Rb2PO3F (Pnma, Z = 4, 130 K, diffraction) by measurement -> unit cell volume 502 Å³
CsMo3I7 (P-31c, Z = 4, diffraction) by measurement -> unit cell volume 1640 Å³
NaWO3 (Pm-3m, 5 atoms per cell, diffraction) by measurement -> unit cell volume 57 Å³
Ga3Ni2 (P-3m1, Z = 1, diffraction) by measurement -> unit cell volume 69 Å³
La5Ge3 (P63/mcm, 16 atoms per cell, polycrystal, powder X-ray diffraction) by measurement -> unit cell volume 478 Å³
SnH6C2S (P43212, 120 atoms per cell, diffraction) by measurement -> unit cell volume 1590 Å³
NiHg2 (PtHg2 type, P4/mmm, Z = 1) by measurement -> unit cell volume 59 Å³
CePdSb (hexagonal, ordered puckered Pd/Sb layers, P63mc, 6 atoms per cell, single crystal, 300 K, single-crystal neutron diffraction) by measurement -> unit cell volume 146 Å³
LaZnAsO (P4/nmm, 8 atoms per cell, powder) by measurement -> unit cell volume 152 Å³
CaCu3Cr4O12 (Im-3, 40 atoms per cell) by measurement -> unit cell volume 382 Å³
HfGeTe4 (Cmc21, 24 atoms per cell, 290 K, diffraction) by measurement -> unit cell volume 697 Å³
Sr5Ge3 (I4/mcm, 32 atoms per cell, 298 K, diffraction) by measurement -> unit cell volume 1040 Å³
TiB2 (P6/mmm, Z = 1, X-ray powder diffraction) by measurement -> unit cell volume 26 Å³
TaC0.50 (alloy, α-Ta2C, C6, P-3m1, 3 atoms per cell, C-rich phase boundary) by measurement -> unit cell volume 41 Å³
TlCa2Ba2Cu3O9 (1223, tetragonal, P4/mmm, Z = 1, ceramic, 298 K, powder x-ray diffraction) by measurement -> unit cell volume 234 Å³
CuHo3SiSe7 (hexagonal, P63, 24 atoms per cell) by measurement -> unit cell volume 540 Å³
BaWO4 (I41/a, Z = 4, powder, diffraction) by measurement -> unit cell volume 401 Å³
Fe2Ta (C14, P63/mmc, Z = 4, 298 K) by measurement -> unit cell volume 158 Å³
NdB2C2 (P4/mbm, 10 atoms per cell, diffraction) by measurement -> unit cell volume 109 Å³
Eu(NH2)2 (tetragonal, I41/amd, 28 atoms per cell) by measurement -> unit cell volume 323 Å³
LuCuS2 (Pnma, 16 atoms per cell, diffraction) by measurement -> unit cell volume 321 Å³
BeI2 (Ibam, Z = 4, diffraction) by measurement -> unit cell volume 412 Å³
NaCa9MnP7O28 (R3c, hexagonal axes, 276 atoms per cell, diffraction) by measurement -> unit cell volume 3460 Å³
BaTm2NiO5 (Immm, Z = 2, diffraction) by measurement -> unit cell volume 241 Å³